Calculated properties

1. CuHfMgZr (P4mm, no. 99): r²SCAN electric field gradient Vzz at Mg -0.82 ×10²¹ V/m², electric field gradient asymmetry η at the magnesium nucleus 0.00, modulus of the magnesium nuclear quadrupole coupling e²Qq/h 3.94 MHz, highest ν_NQR(Mg) 1.18 MHz, electric field gradient Vzz at Hf -1.35 ×10²¹ V/m², electric field gradient asymmetry η at the hafnium nucleus 0.00
2. SrYAgTe3 (Cmcm): r²SCAN+rVV10 electric field gradient Vzz at Ag 2.13 ×10²¹ V/m², electric field gradient asymmetry η at the silver nucleus 0.33, electric field gradient Vzz at Sr -2.23 ×10²¹ V/m², electric field gradient asymmetry η at the strontium nucleus 0.24, modulus of the strontium nuclear quadrupole coupling e²Qq/h 16.5 MHz, highest ν_NQR(Sr) 2.73 MHz
3. antimony trioxide (Fd-3m, no. 227): r²SCAN+rVV10 electric field gradient Vzz at Sb -38.8 ×10²¹ V/m², electric field gradient asymmetry η at the antimony nucleus 0.00, modulus of the antimony nuclear quadrupole coupling e²Qq/h 509 MHz, highest ν_NQR(Sb) 153 MHz, electric field gradient Vzz at O 9.92 ×10²¹ V/m², electric field gradient asymmetry η at the oxygen nucleus 0.73
4. Au2SCl2 (P-1): r²SCAN+rVV10 electric field gradient Vzz at S 10.7 ×10²¹ V/m², electric field gradient asymmetry η at the sulfur nucleus 0.57, modulus of the sulfur nuclear quadrupole coupling e²Qq/h 18.0 MHz, highest ν_NQR(S) 9.47 MHz
5. Ca2Ge4Ir3Pt (P-4m2, no. 115): r²SCAN electric field gradient Vzz at Ca 1.35 ×10²¹ V/m², electric field gradient asymmetry η at the calcium nucleus 0.16, modulus of the calcium nuclear quadrupole coupling e²Qq/h 1.33 MHz, highest ν_NQR(Ca) 0.284 MHz
6. RaGdCuS3 (Cmcm): r²SCAN electric field gradient Vzz at Cu -1.52 ×10²¹ V/m², electric field gradient asymmetry η at the copper nucleus 0.26, modulus of the copper nuclear quadrupole coupling e²Qq/h 8.10 MHz, highest ν_NQR(Cu) 4.09 MHz
7. KPPdSe4 (I4/mcm, no. 140): r²SCAN+rVV10 electric field gradient Vzz at K 0.83 ×10²¹ V/m², electric field gradient asymmetry η at the potassium nucleus 0.00, modulus of the potassium nuclear quadrupole coupling e²Qq/h 1.20 MHz, highest ν_NQR(K) 0.602 MHz, electric field gradient Vzz at P -1.14 ×10²¹ V/m², electric field gradient asymmetry η at the phosphorus nucleus 0.00
8. protactinium tetrabromide (I41/amd, no. 141): r²SCAN+rVV10 electric field gradient Vzz at Br 12.4 ×10²¹ V/m², electric field gradient asymmetry η at the bromine nucleus 0.53, modulus of the bromine nuclear quadrupole coupling e²Qq/h 92.3 MHz, highest ν_NQR(Br) 48.3 MHz
9. CaCuIrSi2 (I-4m2, no. 119): r²SCAN electric field gradient Vzz at Ca -0.99 ×10²¹ V/m², electric field gradient asymmetry η at the calcium nucleus 0.00, modulus of the calcium nuclear quadrupole coupling e²Qq/h 0.973 MHz, highest ν_NQR(Ca) 0.208 MHz, electric field gradient Vzz at Cu 2.41 ×10²¹ V/m², electric field gradient asymmetry η at the copper nucleus 0.00
10. BaCu2Ge (Pmmn, no. 59): r²SCAN electric field gradient Vzz at Ba -9.17 ×10²¹ V/m², electric field gradient asymmetry η at the barium nucleus 0.29, modulus of the barium nuclear quadrupole coupling e²Qq/h 52.3 MHz, highest ν_NQR(Ba) 26.5 MHz, electric field gradient Vzz at Cu 8.02 ×10²¹ V/m², electric field gradient asymmetry η at the copper nucleus 0.12
11. As2CdO7Ra (P-1, no. 2): r²SCAN electric field gradient Vzz at Ra 21.5 ×10²¹ V/m², electric field gradient asymmetry η at the radium nucleus 0.77, electric field gradient Vzz at Cd 12.1 ×10²¹ V/m², electric field gradient asymmetry η at the cadmium nucleus 0.29
12. MgCoSb (P4/nmm): r²SCAN electric field gradient Vzz at Mg -0.47 ×10²¹ V/m², electric field gradient asymmetry η at the magnesium nucleus 0.00, modulus of the magnesium nuclear quadrupole coupling e²Qq/h 2.25 MHz, highest ν_NQR(Mg) 0.676 MHz, electric field gradient Vzz at Co -2.46 ×10²¹ V/m², electric field gradient asymmetry η at the cobalt nucleus 0.00
13. AsP2Se3Y6 (C2/m, no. 12): r²SCAN electric field gradient Vzz at As 1.05 ×10²¹ V/m², electric field gradient asymmetry η at the arsenic nucleus 0.53, modulus of the arsenic nuclear quadrupole coupling e²Qq/h 7.91 MHz, highest ν_NQR(As) 4.14 MHz, electric field gradient Vzz at P 0.42 ×10²¹ V/m², electric field gradient asymmetry η at the phosphorus nucleus 0.30
14. AlS (R-3m): r²SCAN+rVV10 electric field gradient Vzz at Al -3.46 ×10²¹ V/m², electric field gradient asymmetry η at the aluminum nucleus 0.00, modulus of the aluminum nuclear quadrupole coupling e²Qq/h 12.3 MHz, highest ν_NQR(Al) 3.68 MHz, electric field gradient Vzz at S -4.68 ×10²¹ V/m², electric field gradient asymmetry η at the sulfur nucleus 0.00
15. AlP3Pt7Sr2 (I-4m2, no. 119): r²SCAN electric field gradient Vzz at Sr -1.73 ×10²¹ V/m², electric field gradient asymmetry η at the strontium nucleus 0.97, modulus of the strontium nuclear quadrupole coupling e²Qq/h 12.8 MHz, highest ν_NQR(Sr) 1.96 MHz, electric field gradient Vzz at Al -0.25 ×10²¹ V/m², electric field gradient asymmetry η at the aluminum nucleus 0.00
16. niobium diselenide (R-3m, no. 166): r²SCAN+rVV10 electric field gradient Vzz at Nb -7.57 ×10²¹ V/m², electric field gradient asymmetry η at the niobium nucleus 0.00, modulus of the niobium nuclear quadrupole coupling e²Qq/h 58.6 MHz, highest ν_NQR(Nb) 9.77 MHz, electric field gradient Vzz at Se -3.99 ×10²¹ V/m², electric field gradient asymmetry η at the selenium nucleus 0.00 [measured: NbSe2 (P63/mmc): quadrupole coupling = 62 MHz (for Nb, roughly, for ⁹³Nb, above the charge-density-wave transition, by nuclear magnetic resonance)]
17. AsCl2Rb5Se4 (Amm2, no. 38): r²SCAN+rVV10 electric field gradient Vzz at As 2.60 ×10²¹ V/m², electric field gradient asymmetry η at the arsenic nucleus 0.62, modulus of the arsenic nuclear quadrupole coupling e²Qq/h 19.6 MHz, highest ν_NQR(As) 10.4 MHz, electric field gradient Vzz at Cl -1.48 ×10²¹ V/m², electric field gradient asymmetry η at the chlorine nucleus 0.57
18. In4Zn3 (P6/mmm, no. 191): r²SCAN electric field gradient Vzz at Zn 6.13 ×10²¹ V/m², electric field gradient asymmetry η at the zinc nucleus 0.82, modulus of the zinc nuclear quadrupole coupling e²Qq/h 18.1 MHz, highest ν_NQR(Zn) 4.93 MHz
19. C10H17IO5 (P21, no. 4): r²SCAN+rVV10 electric field gradient Vzz at I 102 ×10²¹ V/m², electric field gradient asymmetry η at the iodine nucleus 0.02, modulus of the iodine nuclear quadrupole coupling e²Qq/h 1704 MHz, highest ν_NQR(I) 511 MHz
20. CuF6Os (P-31c, no. 163): r²SCAN+U electric field gradient Vzz at Cu -0.18 ×10²¹ V/m², modulus of the copper nuclear quadrupole coupling e²Qq/h 0.955 MHz, electric field gradient Vzz at F 14.7 ×10²¹ V/m², electric field gradient asymmetry η at the fluorine nucleus 0.19
21. AuIn3Ni2Y3 (P-62m, no. 189): r²SCAN electric field gradient Vzz at In -12.8 ×10²¹ V/m², electric field gradient asymmetry η at the indium nucleus 0.38, modulus of the indium nuclear quadrupole coupling e²Qq/h 239 MHz, highest ν_NQR(In) 39.4 MHz
22. Au2BaBiSb (P4/nmm, no. 129): r²SCAN+rVV10 electric field gradient Vzz at Ba 1.64 ×10²¹ V/m², electric field gradient asymmetry η at the barium nucleus 0.00, modulus of the barium nuclear quadrupole coupling e²Qq/h 9.33 MHz, highest ν_NQR(Ba) 4.67 MHz, electric field gradient Vzz at Bi -50.3 ×10²¹ V/m², electric field gradient asymmetry η at the bismuth nucleus 0.00
23. Rb2GaTiBr6 (P21/c): r²SCAN+U+rVV10 electric field gradient Vzz at Rb -1.31 ×10²¹ V/m², electric field gradient asymmetry η at the rubidium nucleus 0.96, modulus of the rubidium nuclear quadrupole coupling e²Qq/h 4.23 MHz, highest ν_NQR(Rb) 2.42 MHz, electric field gradient Vzz at Ga -0.30 ×10²¹ V/m², electric field gradient asymmetry η at the gallium nucleus 0.42
24. LaY4As5 (C2/m): r²SCAN+rVV10 electric field gradient Vzz at La 0.31 ×10²¹ V/m², electric field gradient asymmetry η at the lanthanum nucleus 0.98, modulus of the lanthanum nuclear quadrupole coupling e²Qq/h 1.54 MHz, highest ν_NQR(La) 0.295 MHz